{"compound": "AgYOS", "space_group": "Pcca, orthorhombic", "method": "r²SCAN", "electron mass parallel to the b-axis [m_e]": 1.2, "effective electron mass in the c direction [m_e]": 1.4, "electron effective mass along a [m_e]": 2.1}
{"compound": "Pr3Fe2Sb6 (praseodymium iron antimonide)", "space_group": "P2/c, monoclinic", "method": "r²SCAN", "remark": "4f moments left out", "magnetic moment [μB/atom]": 0.0}
{"compound": "Ti-Fe-Pt compound TiFePt6", "space_group": "P4/mmm, tetragonal", "method": "r²SCAN", "PDOS(E_F) of titanium 3d orbitals per eV per atom of Ti": 0.16, "PDOS(E_F) of iron 3d orbitals per eV per atom of Fe": 0.28, "PDOS(E_F) of platinum 5d orbitals per eV per atom of Pt": 0.53}
{"compound": "TeO2", "space_group": "Fdd2", "system": "+1% biaxial strain in the (001) plane", "method": "PET-MAD-S 1.6 (machine-learned potential)", "average volume per atom [A^3/atom]": 16, "experiment": "unstrained TeO2 (P41212): volume = 14.70 Å³/atom (diffraction)"}
{"compound": "beta-MoSi2", "space_group": "P6222", "method": "GW (G0W0@HSE06)", "calculated minimum direct band gap [eV]": 0.90, "quasiparticle renormalization factor Z at the VBM": 0.78, "quasiparticle residue at the bottom of the conduction band": 0.79, "calculated electronic band gap E_g with SOC included [eV]": 0.36, "calculated minimum direct band gap with spin-orbit coupling [eV]": 0.90}
{"compound": "Ag2SiTe3", "space_group": "Cmc21, orthorhombic", "system": "conduction-band electrons", "method": "r²SCAN+SOC", "remark": "The undoped crystal's own electrons and holes change the coefficient by 10 μV/K or more up to 10¹⁹ per cm³ at 900 K, and the second set's often at heavier doping and lower temperature too. Those values hang on the gap, and on giving electrons and holes the same relaxation time. r2SCAN usually makes a gap too narrow. HSE06 gives these bands a gap of 1.12 eV", "(S²σ/τ)_max at T = 300 K [×10¹⁰ W/(m K² s)]": 12, "(S²σ/τ)_max at T = 600 K [×10¹⁰ W/(m K² s)]": 24, "(S²σ/τ)_max at T = 900 K [×10¹⁰ W/(m K² s)]": 31}
{"compound": "Sn2Zn2AsP3", "space_group": "C2, monoclinic", "method": "r²SCAN+SOC", "remark": "The undoped crystal's own electrons and holes change the coefficient by 10 μV/K or more up to 10¹⁸ per cm³ at 900 K, and the second set's often at heavier doping and lower temperature too. Those values hang on the gap, and on giving electrons and holes the same relaxation time. r2SCAN usually makes a gap too narrow. HSE06 gives these bands a gap of 1.37 eV", "intrinsic conductivity normalised by the scattering time τ along the axis of highest σ at 600 K [×10¹⁸ per Ω m s]": 0.00030, "intrinsic conductivity normalised by the scattering time τ along the axis of highest σ at 900 K [×10¹⁸ per Ω m s]": 0.014, "relaxation-time-normalized conductivity at 600 K (undoped, second-highest principal value) [×10¹⁸ per Ω m s]": 0.00028, "relaxation-time-normalized conductivity at 900 K (undoped, second-highest principal value) [×10¹⁸ per Ω m s]": 0.013, "undoped conductivity-to-relaxation-time ratio in the third most conductive principal direction at 600 K [×10¹⁸ per Ω m s]": 0.00025, "undoped conductivity-to-relaxation-time ratio in the third most conductive principal direction at 900 K [×10¹⁸ per Ω m s]": 0.012}
{"compound": "indium phosphide/magnesium selenide heterostructure on a (110) InP substrate", "method": "HSE06+SOC", "remark": "this method failed a lab check: barrier for electrons", "electron barrier from the first layer into the second layer [eV]": 0.751}
{"compound": "MgIn5Se8 (magnesium indium selenide)", "space_group": "I-4m2, tetragonal", "system": "neutral In vacancy (V_In) (4-fold site), supercell size: 28 atoms, reference: pure elements", "method": "r²SCAN", "formation enthalpy [eV]": 1.1}
{"compound": "CdCu2SiTeS3", "space_group": "Cm, monoclinic", "method": "r²SCAN", "position of the strongest Raman peak [1/cm]": 322, "percentage of the total Raman spectral area in the strongest line": 32, "Raman scattering efficiency of the most intense mode [×10⁻⁹ per cm per sr]": 3200, "differential Raman cross section per unit volume summed over all lines [×10⁻⁹ per cm per sr]": 9900, "average ion-clamped dielectric constant": 7.74}
{"compound": "AgAuSb4 (silver gold antimonide)", "space_group": "P21/c, monoclinic", "method": "r²SCAN+rVV10", "calculated electronic band gap E_g with SOC included [eV]": 0.00}
{"compound": "Ag5SbTe4", "space_group": "C2/m, monoclinic", "method": "r²SCAN+rVV10", "bulk modulus B_0 [GPa]": 52}
{"compound": "matlockite-type calcium chloride fluoride", "method": "HSE", "calculated band-gap energy [eV]": 7.3}
{"compound": "SnTe3 (tin telluride)", "space_group": "Cmcm, orthorhombic", "method": "r²SCAN+rVV10", "calculated band-gap energy [eV]": 0.0}
{"compound": "Sr2CaTe3 (strontium calcium telluride)", "space_group": "P-3m1, trigonal", "method": "GGA-PBEsol", "lowest zone-center optical phonon frequency (negative if imaginary) [1/cm]": 66.36, "average high-frequency dielectric constant": 6.498, "long-wavelength index of refraction (isotropic average)": 2.549, "birefringence Δn (n_e − n_o)": 0.003}
{"compound": "V5CrSi2 (vanadium chromium silicide)", "space_group": "P-4m2, tetragonal", "system": "(110) slab, top layer 2 Si, then 2 V", "method": "r²SCAN", "work function φ [eV]": 4.8}
{"compound": "Pd-Al compound Pd5Al6", "space_group": "Immm, orthorhombic", "method": "r²SCAN", "ρλ along the worst axis [×10⁻¹⁶ Ω m²]": 16.1}
{"compound": "Rb2UCl5", "space_group": "Pnma", "method": "r²SCAN+U", "crystal density [g cm⁻³]": 3.97}
{"compound": "Rb2TaSI5", "space_group": "I4mm", "method": "r²SCAN", "remark": "doubtful", "average electron effective mass [m_e]": 0.95}
{"compound": "La3InO6 (lanthanum indium oxide)", "space_group": "Cmc21, orthorhombic", "system": "mobile holes (h⁺)", "method": "HSE06+SOC", "(S²σ/τ)_max at T = 300 K [×10¹⁰ W/(m K² s)]": 8.7, "(S²σ/τ)_max at T = 600 K [×10¹⁰ W/(m K² s)]": 13, "(S²σ/τ)_max at T = 900 K [×10¹⁰ W/(m K² s)]": 15}
{"compound": "strontium peroxide", "space_group": "I4/mmm, tetragonal", "method": "r²SCAN", "average volume per atom [A^3/atom]": 14, "experiment": "volume = 13.76 Å³/atom (diffraction)"}
{"compound": "Ca-Sc-Pd compound CaSc2Pd9", "space_group": "R-3m, rhombohedral", "method": "r²SCAN", "ρλ along the worst axis [×10⁻¹⁶ Ω m²]": 22.2}
{"compound": "Sr-Ag-In compound Sr2Ag3In6", "space_group": "P-62m, hexagonal", "method": "r²SCAN", "average Bader volume of Sr [Å^3]": 21.3, "average Bader volume of Ag [Å^3]": 27.5, "average Bader volume of In [Å^3]": 27.5}
{"compound": "AlSbI6", "space_group": "C2/m, monoclinic", "method": "HSE", "calculated band-gap energy [eV]": 2.7}
{"compound": "Zn3In2F8 (zinc indium fluoride)", "space_group": "C2/m, monoclinic", "system": "conduction-band electrons", "method": "HSE06+SOC", "absolute Seebeck coefficient S(T = 300 K) at doping level N = 1e+18 cm⁻³ [μV K⁻¹]": -581, "absolute Seebeck coefficient S(T = 300 K) at doping level N = 1e+19 cm⁻³ [μV K⁻¹]": -384, "absolute Seebeck coefficient S(T = 300 K) at doping level N = 1e+20 cm⁻³ [μV K⁻¹]": -199, "absolute Seebeck coefficient S(T = 300 K) at doping level N = 1e+21 cm⁻³ [μV K⁻¹]": -66}
{"compound": "W2Ru5ZnB2 (tungsten ruthenium zinc boride)", "space_group": "P4/mbm, tetragonal", "method": "r²SCAN", "calculated band-gap energy [eV]": 0.0}
{"compound": "HfRhBi", "space_group": "F-43m", "system": "electrons", "method": "r²SCAN+SOC", "remark": "The undoped crystal's own electrons and holes change the coefficient by 10 μV/K or more up to 10¹⁸ per cm³ at 600 K and up to 10¹⁹ at 900 K, and the second set's often at heavier doping and lower temperature too. Those values hang on the gap, and on giving electrons and holes the same relaxation time. HSE06 gives these bands a gap of 0.76 eV", "(S²σ/τ)_max at T = 300 K [×10¹⁰ W/(m K² s)]": 14, "(S²σ/τ)_max at T = 600 K [×10¹⁰ W/(m K² s)]": 47, "(S²σ/τ)_max at T = 900 K [×10¹⁰ W/(m K² s)]": 75}
{"compound": "zinc(II) oxide", "system": "defect pair of Si incorporated on the Zn sublattice and Sn incorporated on the Zn sublattice (Si_Zn–Sn_Zn)", "method": "r²SCAN", "remark": "Si_Zn–Sn_Zn(+4) may not be converged", "metastable (4+/3+) thermodynamic transition level above the valence band edge [eV]": 0.72}
{"compound": "PrNiGe", "space_group": "P63/mmc", "system": "no spin", "method": "r²SCAN", "formation energy from the elements [eV per atom]": -0.7}
{"compound": "Ta2Cr2C3", "space_group": "C2/m", "system": "neutral C vacancy, site 4i at 0.24 0 0.75, C-rich", "method": "r²SCAN", "formation energy of the unrelaxed defect [eV]": 1.95, "Δμ_tot [μ_B]": 0.2}
{"compound": "V6Nb2SiGe3", "space_group": "C2, monoclinic", "method": "GGA-PBEsol", "crystal density [g cm⁻³]": 7.097, "average nearest-neighbor distance [Å]": 2.500, "cell length a [Å]": 8.353, "lattice parameter b [Å]": 8.130, "c-axis length [Å]": 5.082, "interaxial angle β in the conventional cell [°]": 90.04}
{"compound": "monoclinic gallium sesquisulfide", "space_group": "Cc, monoclinic", "system": "Ga interstitial (Ga_i), at the chemical potential limit most favorable to the defect", "method": "r²SCAN with HSE06 band edges", "remark": "further charges may be stable", "formation energy (charge +3, Fermi level at VBM) [eV]": -1.87, "formation energy (charge +2, Fermi level at VBM) [eV]": -0.38, "formation energy (charge +1, Fermi level at VBM) [eV]": 0.91, "formation energy (charge 0, Fermi level at VBM) [eV]": 3.15, "formation energy (charge -1, Fermi level at VBM) [eV]": 5.52, "formation energy (charge -2, Fermi level at VBM) [eV]": 8.71}